Task: estimate the r²SCAN+rVV10 result for glassy SnGaOx (Sn:Ga = 66:34) (remark: a learned potential made the glass).
Answer: ε∞ 4.09 and static relative permittivity 13.5

Q: What does r²SCAN+rVV10 give for Ni3C(01-12) grown on PtIn2(111)?
A: The interfacial work of separation is 2.90 J m⁻², the d_min (film–substrate) is 2.44 Å and the contact potential Vc is 0.28 eV.

Q: What does r²SCAN+U give for LiCr2Mo3O12 (P21/c)?
A: The G is 33 GPa and the Young modulus is 76 GPa.

Task: estimate the BLYP result for FeCoSe3 (Cmc2_1, #36).
Answer: calculated band gap 0.00 eV

Task: estimate the r2SCAN result for CdIn2TiO6 (R3, #146).
Answer: electron occupation of the 3d subshell per titanium atom 1.9, centroid of the occupied Ti 3d PDOS (E_VBM = 0) -2.98 eV, electron occupation of the 2p subshell per oxygen atom 5.0 and centroid of the occupied O 2p PDOS (E_VBM = 0) -2.16 eV

Q: What does r²SCAN+rVV10 with HSE06 band edges give for a N-site vacancy in SrCa2BiN (P4/mmm, #123) (growth conditions giving the lowest defect formation energy) (remark: further charges may be stable)?
A: The ΔEf(q = +3) with the Fermi energy at the VBM is -0.41 eV, the ΔEf(q = +2) with the Fermi energy at the VBM is -0.94 eV, the ΔEf(q = +1) with the Fermi energy at the VBM is -0.37 eV and the ΔEf(q = 0) with the Fermi energy at the VBM is 0.46 eV.

Q: What does HSE06 give for the YSeF(10-10) surface (P6_3/mmc, #194) (3.5 Å thick film)?
A: The ⟨dNN⟩ is 2.395 Å, the vertical distance between the film's topmost and bottommost nuclei is 3.196 Å and the min. internuclear distance is 1.967 Å.

Q: What does HSE06 give for Na2HfO3 (C2/m)?
A: The calculated lowest direct bandgap is 6.49 eV and the calculated Eg (with SOC) is 6.44 eV.

As measured, unstrained HfSe2 (1T octahedral layered, P-3m1) has a band gap of 1.13 eV.
Task: estimate the optB86b-vdW result for 1T-HfSe2 (P-3m1) (+1.5% shear strain between [1-100] and [0001]).
Answer: calculated band gap 0.33 eV

Task: estimate the r2SCAN result for interstitial Fe in Ba4Nb14O23 (Cmmm, #65).
Answer: binding energy (BE) of one additional Fe atom -3.28 eV, relaxation volume Ω_rel of an interstitial iron atom 10.2 Å³ and M_tot(host cell + one Fe atom) − M_tot(host cell) 3.55 μ_B

Task: estimate the r2SCAN result for Zr3Cu2Zn (Cmmm, #65).
Answer: spectral extent of optical hyperbolicity 0.00 eV and mean imaginary part of the interband dielectric function from 800 to 2500 nm 36

Task: estimate the HSE06 result for a Se interstitial in tetradymite-type Bi2Te2Se (R-3m, #166) (remark: further charges may be stable).
Answer: charge-state transition level (2+/0) referenced to the VBM 0.18 eV and charge-state transition level (2+/0) under the CBM 0.52 eV

Q: What does r2SCAN give for MgCoIrSn (F-43m, #216)?
A: The magnitude of the Co spin magnetic moment with spin-orbit coupling is 1.45 μ_B.

Task: estimate the r2SCAN result for CaLaIrGa (Amm2, #38).
Answer: absorption cross section per unit volume of a small sphere in water from 400 to 700 nm 18 μm²/μm³ and absorption cross section per unit volume of a small sphere in water from 700 to 1350 nm 6.0 μm²/μm³

Task: estimate the r²SCAN+rVV10 result for Ba8ZnN2 (C2/m).
Answer: E_form -0.32 eV per atom

Task: estimate the r²SCAN+U result for Tl3CdNp2O9 (P-3m1, #164).
Answer: mean Bader charge on thallium atoms 0.86 e, mean Bader charge on cadmium atoms 1.40 e, mean Bader charge on neptunium atoms 2.82 e and mean Bader charge on oxygen atoms -1.07 e